Computed values

HSEsol gives Fe2NiGa (F-43m) a computed band gap of 0.0 eV.

HSE06 predicts that YRuO3 (Pnma) has a computed band gap of 1.8 eV. Experimentally, it has a band gap of 0.07 eV (temperature dependence of resistivity).